{"compound": "Sr₂Y₄Au₄ZnAgIn₆", "space_group": "Imm2, orthorhombic", "system": "same cell size and shape as Ca₂Y₄Au₄ZnAgIn₆", "method": "HSE", "computed VBM–CBM gap [eV]": 0.00}
{"compound": "Heusler ErAg₂In", "method": "r²SCAN", "minimum Ag–In interatomic distance [Å]": 2.99, "minimum Er–Ag interatomic distance [Å]": 2.99}
{"compound": "LaYZnAl", "space_group": "F-43m", "method": "r²SCAN", "minimum La–Al interatomic distance [Å]": 3.20, "minimum La–Zn interatomic distance [Å]": 3.20, "minimum Y–Zn interatomic distance [Å]": 3.20}
{"compound": "orthorhombic germanium monotelluride", "method": "r2SCAN+rVV10", "enthalpy of formation [eV/atom]": -0.03, "expt.": "GeTe (R3m): formation enthalpy = -49.6 kJ/mol, or -0.257 eV per atom (at 298 K)"}